| formula | symmetry | case | method | theoretical paramagnetic-state gap in the dynamical mean-field theory calculation of optical properties [eV] | R(5000 nm) from DMFT [%] | α_DMFT(λ = 5000 nm) [per μm] | ratio of DMFT to DFT optical spectral weight up to 0.5 eV [%] | share of incident solar energy absorbed by a flat surface in DMFT [%] | visible light transmittance of a 10 nm metal film (DMFT) [%] | expt. |
|---|---|---|---|---|---|---|---|---|---|---|
| FeB4 | Pnnm | double counting: fixed, bands: r2scan, kelvin: 600, wavelength: 5000 | r²SCAN+DMFT at 600 K with a fixed double counting | 0.0 | 86 | 27.6 | 101 | 57 | 31 | FeB4 (Pnnm): band gap 0 eV (a metal, no gap) |